{"compound": "CdH2SeBr2", "space_group": "Cmc21", "method": "r2SCAN+rVV10", "hole mass (along a) [m_e]": 1.1, "hole mass (along c) [m_e]": 2.5, "hole mass (along b) [m_e]": 5.4}
{"compound": "Sc3Pt2Au3", "space_group": "P-62m, hexagonal", "method": "DFT-r2SCAN", "shear modulus [GPa]": 46.0, "Young's modulus [GPa]": 123, "Poisson ratio": 0.34, "density [g/cm³]": 12.5, "hydrostatic bulk modulus [GPa]": 125, "universal anisotropy index": 0.20}
{"compound": "YSc4Se6", "space_group": "Cmcm, orthorhombic", "method": "DFT-r2SCAN", "field gradient Vzz (Y) [×10²¹ V/m²]": 8.82, "field gradient's asymmetry (Y)": 0.69}
{"compound": "Sr5CaO6", "space_group": "C2/m, monoclinic", "system": "hole carriers", "method": "r2SCAN + spin-orbit coupling", "Seebeck coefficient at 300 K (doping 1e+18 per cm³) [μV/K]": 705, "Seebeck coefficient at 300 K (doping 1e+19 per cm³) [μV/K]": 508, "Seebeck coefficient at 300 K (doping 1e+20 per cm³) [μV/K]": 319, "Seebeck coefficient at 300 K (doping 1e+21 per cm³) [μV/K]": 165}
{"compound": "YTa3O9", "space_group": "P21/m, monoclinic", "system": "temperature: 300", "method": "Boltzmann equation in r2SCAN", "mean lattice thermal conductivity at 300 K by the Boltzmann equation in r2SCAN [W/(m K)]": 7.25, "lattice thermal conductivity in r2SCAN at 300 K in the worst direction [W/(m K)]": 5.42, "ratio of the best direction's lattice thermal conductivity to the worst's at 300 K by the Boltzmann equation in r2SCAN": 1.62, "mean width of the phonons, as a share of their frequency, at 300 K by the Boltzmann equation in r2SCAN [%]": 1.97, "share of the lattice thermal conductivity that is tunnelling between modes at 300 K by the Boltzmann equation in r2SCAN [%]": 8.72}
{"compound": "V2Pd3", "space_group": "Cmcm, orthorhombic", "method": "DFT-r2SCAN", "volume [Å³ per atom]": 14}
{"compound": "monoclinic NbTe2(20-1) on a trigonal Ti3O(10-11) substrate", "method": "r2SCAN+rVV10", "work of separation [J/m²]": 2.23, "shortest distance across [Å]": 2.60, "contact potential [eV]": 1.44}
{"compound": "chalcopyrite ZnGeP2", "space_group": "I-42d, tetragonal", "system": "aluminum substitutional on germanium", "method": "DFT-HSE06", "transition level above valence band (0/-1) [eV]": 0.03, "transition level below conduction band (0/-1) [eV]": 1.86}
{"compound": "Sr2Ca2Zn3Si5", "space_group": "P-6m2, hexagonal", "method": "DFT-r2SCAN", "states at the Fermi level per eV per atom of its element (Sr 4d)": 0.32, "states at the Fermi level per eV per atom of its element (Ca 3d)": 0.066, "states at the Fermi level per eV per atom of its element (Zn 3d)": 0.007, "states at the Fermi level per eV per atom of its element (Si 3p)": 0.23}
{"compound": "15R-SiC", "space_group": "R3m, rhombohedral", "method": "DFT-r2SCAN", "lowest optical phonon at the zone centre (negative if imaginary) [cm⁻¹]": 170.5}
{"compound": "Y4Sn2N", "space_group": "I4/mmm, tetragonal", "method": "DFT-r2SCAN", "magnetisation [T]": 0.039, "spin polarisation at Fermi level [%]": 49}
{"compound": "InGa2Sb3", "space_group": "Cc", "system": "holes", "method": "HSE06 + spin-orbit coupling", "highest power factor over relaxation time (300 K) [×10¹⁰ W/(m K² s)]": 4.0, "highest power factor over relaxation time (600 K) [×10¹⁰ W/(m K² s)]": 12, "highest power factor over relaxation time (900 K) [×10¹⁰ W/(m K² s)]": 24}
{"compound": "TaRu4Al3", "space_group": "P4/mmm, tetragonal", "method": "DFT-PBEsol", "density of states within about 0.2 eV of the Fermi level [states/eV per atom]": 0.553, "shear modulus (Hill average) [GPa]": 120.4, "Young's modulus (Hill average) [GPa]": 309.1, "elastic constant C11 [GPa]": 407.9, "elastic constant C12 [GPa]": 143.8, "elastic constant C13 [GPa]": 160.1}
{"compound": "MnNi3Al2", "space_group": "P-3m1, trigonal", "method": "DFT-r2SCAN", "density [g/cm³]": 6.64}
{"compound": "ScNi4", "space_group": "C2/m, monoclinic", "method": "DFT-r2SCAN", "net moment [μB per atom]": 0.2}
{"compound": "La5AsP3Sb", "space_group": "Cm", "method": "DFT-PBEsol", "mean distance from P to its 6 nearest neighbours [Å]": 3.014, "mean distance from As to its 6 nearest neighbours [Å]": 3.052}
{"compound": "Co3AgCu4", "space_group": "Cm, monoclinic", "system": "+3.38% shear strain between [100] and [010]", "method": "DFT-PBEsol", "density of states within about 0.2 eV of the Fermi level [states/eV per atom]": 0.872, "spin polarisation near the Fermi level [%]": -58.08, "largest spin moment on one atom [μB]": 1.654, "energy relative to the unstrained cell [meV/atom]": 1.878, "shear stress [GPa]": 1.491}
{"compound": "Sc2Zn3Sn3", "space_group": "Pmmm, orthorhombic", "method": "DFT-r2SCAN", "permittivity at 633 nm (ε1)": -10, "permittivity at 633 nm (ε2)": 32}
{"compound": "Ga2Al2BP5", "space_group": "R3m, rhombohedral", "method": "DFT-PBEsol", "lowest optical phonon at the zone centre (negative if imaginary) [cm⁻¹]": 63.98}
{"compound": "CuIn2PS2", "space_group": "I-4m2, tetragonal", "system": "at 600 K", "method": "DFT-r2SCAN", "lattice thermal conductivity [W/(m K)]": 3.3, "isotopically pure lattice thermal conductivity [W/(m K)]": 3.3, "lattice thermal conductivity in 100 nm grains [W/(m K)]": 2.0, "lattice thermal diffusivity [mm²/s]": 1.9, "isochoric heat capacity [MJ/(m³ K)]": 1.78, "heat capacity weighted anharmonic linewidth percent of frequency": 5.0}
{"compound": "UGeCl6", "space_group": "R-3, rhombohedral", "method": "r2SCAN+U", "other spins edge below the valence band top [eV]": 0.89, "other spins edge above the conduction band bottom [eV]": 1.04}
{"compound": "HfO2", "space_group": "Pca21, orthorhombic", "system": "potassium substitutional on hafnium", "method": "r2SCAN with HSE06 band edges", "unpaired electrons (charge -1)": 0.00, "unpaired electrons (charge -2)": 1, "unpaired electrons (charge -3)": 0.00}
{"compound": "AgZn2InS4", "space_group": "I-42m, tetragonal", "method": "DFT-HSE06", "electronic permittivity": 5.53, "refractive index": 2.35, "birefringence": 0.025, "reflectance below the gap": 0.163, "electronic polarisability [Å³ per formula unit]": 25.2}
{"compound": "SrMgO2", "space_group": "R-3m", "method": "DFT-r2SCAN", "lowest optical phonon at the zone centre (negative if imaginary) [cm⁻¹]": 154.0}
{"compound": "CsYbTe4", "space_group": "P4/nbm", "method": "r2SCAN+rVV10", "shear modulus [GPa]": 17.6, "Young's modulus [GPa]": 43.9, "Poisson ratio": 0.25, "density [g/cm³]": 6.17, "hydrostatic bulk modulus [GPa]": 28.5, "universal anisotropy index": 1.0}
{"compound": "IrSi", "space_group": "P21/c, monoclinic", "method": "DFT-r2SCAN", "volume [Å³ per atom]": 14, "lab value": "IrSi (Pnma): volume 13.99 Å³/atom (diffraction)"}
{"compound": "SnCl2", "space_group": "C2/m, monoclinic", "system": "neutral missing chlorine atom (site 1 of 3), 27-atom cell", "method": "PBE0-1/3", "remark": "doubtful", "theoretical widest gap near the Fermi level [eV]": 1.939, "lab value": "undoped SnCl2 (Pnma): band gap 3.9 eV (300 K, diffuse reflectance)"}
{"compound": "SrSn2Se3", "space_group": "Immm, orthorhombic", "system": "+1.2% uniaxial strain along [010]", "method": "DFT-HSE06", "lattice constant a [Å]": 4.324, "lattice constant b [Å]": 6.175, "lattice constant c [Å]": 13.00, "density [g/cm³]": 5.377, "mean distance to the nearest neighbour [Å]": 3.040, "shortest distance from Se to its first shell of neighbours [Å]": 3.024}
{"compound": "Ce3Pd6Sb5", "space_group": "Pmmn, orthorhombic", "method": "DFT-r2SCAN", "largest spin moment within a sphere [μB]": 0.99}
{"compound": "ZnGa2S2TeSe", "space_group": "P1", "method": "PET-OMat-S (machine-learned potential)", "shear modulus (Hill average) [GPa]": 24.08, "Young's modulus (Hill average) [GPa]": 59.61, "highest zone-centre vibration of the computed cell [cm⁻¹]": 314.1, "energy of mixing from ZnGa2S2Te2 and ZnGa2S2Se2 in the P1 structure [meV/atom]": 4.198, "Poisson's ratio (Hill average)": 0.238, "longitudinal speed of sound in a polycrystal [km/s]": 3.940}
{"compound": "OsC4O4", "space_group": "Ibam, orthorhombic", "method": "r2SCAN+rVV10", "volume [Å³ per atom]": 15, "lab value": "OsC4O4 (P21/c): volume 15.84 Å³/atom (diffraction)"}
{"compound": "CoPt3Cu4", "space_group": "C2, monoclinic", "method": "DFT-PBEsol", "remark": "doubtful: it relaxed to a cell whose proportions differ from the given one's by over 8%", "density of states within about 0.4 eV of the Fermi level [states/eV per atom]": 0.888, "spin polarisation near the Fermi level [%]": -46.59, "largest spin moment on one atom [μB]": 1.738}